Computed values

We ran r2SCAN+rVV10 on C₁₆H₁₈Au₂Cl₂S₂ (P2₁/c) and found that its mean atomic volume is 11.2 Å³/atom.
We ran r2SCAN meta-GGA on Ba₃ZnTe₂O₉ (P-3m1) and found that its number of electrons in occupied 5p states per Ba atom is 5.9, its barycentre of the filled part of the Ba 5p band referenced to the Fermi energy is -13.12 eV, its number of electrons in occupied 3d states per Zn atom is 9.9, its barycentre of the filled part of the Zn 3d band referenced to the Fermi energy is -7.14 eV, its number of electrons in occupied 5s states per Te atom is 1.1 and its barycentre of the filled part of the Te 5s band referenced to the Fermi energy is -10.09 eV.
We ran r2SCAN meta-GGA on the platinum germanide Pt₃Ge₂ (Pnma) and found that its one-dimensional rms displacement of Pt atoms at 298 K is 0.084 Å and its one-dimensional rms displacement of Ge atoms at 298 K is 0.082 Å.
When MnCoPtAl intermetallic (F-43m) is calculated with PET-OMat-S (machine-learned potential), the mean atomic volume is 13.3 Å³/atom.
We ran HSE06 hybrid DFT on a C-for-B substitution next to a N monovacancy in c-boron nitride (remark: C_B–v_N can rearrange into a lower defect; at or just beyond a band edge in HSE06) and found that its E(+3/+2) - E_VBM is -0.12 eV and its E_CBM - E(+3/+2) is 5.91 eV.
We ran r2SCAN meta-GGA on zinc-blende beryllium oxide and found that its optical index n is 1.719. As measured, BeO (bromellite (wurtzite type), P63mc) has a refractive index of 1.719 (at 589 nm).
We ran DFT-LDA on PbS (P4/nmm) (remark: without LO-TO splitting) and found that its highest optical phonon frequency at Γ is 168 cm^-1. As measured, PbS (Fm-3m) has a highest zone-centre phonon of 65 cm⁻¹ (at 300 K).
We ran r2SCAN+rVV10 on the barium zinc arsenide Ba₂ZnAs₂ (Ibam) and found that its one-dimensional rms displacement of Ba atoms at 298 K is 0.111 Å, its one-dimensional rms displacement of Zn atoms at 298 K is 0.109 Å and its one-dimensional rms displacement of As atoms at 298 K is 0.104 Å.